Computed values

Within optB86b-vdW, Na2SO3 (sodium sulfite) (P-3, No. 147) is found to have a calculated band gap of 4.91 eV. Within HSE06, FeVMoO7 (P-1, No. 2) is found to have a calculated band gap of 3.70 eV. Within HSE06, Mg14FeCrO16 (Pmmm, No. 47) is found to have a calculated band gap of 2.74 eV. AgCuIn2Se4 (I-4) was studied in HSE06, where its calculated band gap equals 0.82 eV. In experiments on AgCuIn2Se4 (alloy, I-42d), the band gap is 1.09 eV (film, 300 K, optical transmission).